First-principles data

At the r2SCAN+D3(BJ) level, Ba₂O₅RbTa (space group Immm) (+0.8% biaxial strain in the (010) plane) shows a lowest optical phonon at the zone centre (negative if imaginary) of 55.74 cm⁻¹, a mean electronic relative permittivity of 3.864 and a long-wavelength refractive index (mean over directions) of 1.966.
According to DFT-r2SCAN, Mg₁₂Nd (space group I4/mmm) has an electron phonon coupling lambda of 0.21, a three lowest branches share of lambda of 18 %, a superconducting temperature without 4f moments of 0.00 K, a superconducting temperature anisotropic without 4f moments of 0.00 K, a Sommerfeld coefficient with phonon enhancement of 13 mJ/(K² mol of formula units) and a states of both spins at Fermi level of 0.34 per eV per atom.
At the DFT-r2SCAN level, the (011̄2) surface plane of CdCN₂ (cadmium carbodiimide) (space group R3̄m) (terminated by N over CdC) shows a surface energy of 0.41 J/m2.
At the SG4 level, powellite (calcium molybdenum oxide) shows a hole mass (harmonic mean over directions) of 2.162 m_e.
According to DFT-r2SCAN, AlBiO₆Pt (space group P3̄1c) (at 300 K) has a frequency below which heat is carried in 100 nm grains (50%) of 92 cm-1 and a frequency below which heat is carried in 100 nm grains (90%) of 204 cm-1.
At the DFT-r2SCAN level, Cr₅Rh₆Si (space group Immm) shows a resistivity times mean free path along worst axis of 34.0 ×10⁻¹⁶ Ω m².
According to G0W0+BSE, BeCl₆GeK₂ (space group R3) has a binding energy of the lowest direct exciton of 1.317 eV, an energy of the lowest bright exciton of 5.008 eV and a refractive index at 589 nm with excitons of 1.733.
At the r2SCAN+rVV10 shifted to the HSE06 gap level, In2HfI2Cl4 (space group C2/m) shows a refractive index at 589 nm (at 37° from a) of 2.11, a refractive index at 589 nm (along b) of 2.30 and a refractive index at 589 nm (at 41° from c) of 2.42.
Experimentally, Zr0.5Ti0.5O2 (zirconium titanate, Zr/Ti disordered, Pbcn) has a highest zone-centre phonon of 790 cm⁻¹ (powder, Raman spectroscopy). At the DFT-PBEsol level, ordered Zr₀.₅Ti₀.₅O₂ (space group I4₁md) (remark: without LO-TO splitting) shows a top optical phonon of 787 cm-1.
At the PET-OMat-S (machine-learned potential) level, AgAs₂In₃Te₂ (space group P4̄m2) (remark: without LO-TO splitting) shows a top optical phonon of 199 cm-1.
At the DFT-r2SCAN level, InRh₃Y₂ (space group P3̄m1) shows a shear modulus of 46 GPa and a Young's modulus of 124 GPa.
According to r2SCAN+rVV10, Cs2NpI4Cl2 (space group C2/m) has a theoretical least direct gap of 1.47 eV and a theoretical band gap with spin-orbit coupling of 1.33 eV.
According to DFT-r2SCAN, FeMgRh (space group P4/nmm) has a field gradient Vzz (Rh) of 1.56 ×10²¹ V/m² and a field gradient's asymmetry (Rh) of 0.00.
According to DFT-r2SCAN, Ag₃AlGa₄Sr₂ (space group P4̄m2) has a reflectance (450 nm) of 48 %, a reflectance (550 nm) of 60 %, a reflectance (633 nm) of 63 % and a reflectance (650 nm) of 63 %.
At the r2SCAN+rVV10 level, Ag₄BaTe₃ (space group P4/mmm) shows a field gradient Vzz (Ag) of 1.91 ×10²¹ V/m², a field gradient's asymmetry (Ag) of 0.46, a field gradient Vzz (Ba) of 0.93 ×10²¹ V/m², a field gradient's asymmetry (Ba) of 0.00, a quadrupole coupling size (Ba) of 5.30 MHz and a highest NQR line (Ba) of 2.65 MHz.
At the DFT-r2SCAN level, Co₂IrMn (space group P4/mmm) shows an energy of formation of -0.22 eV/atom.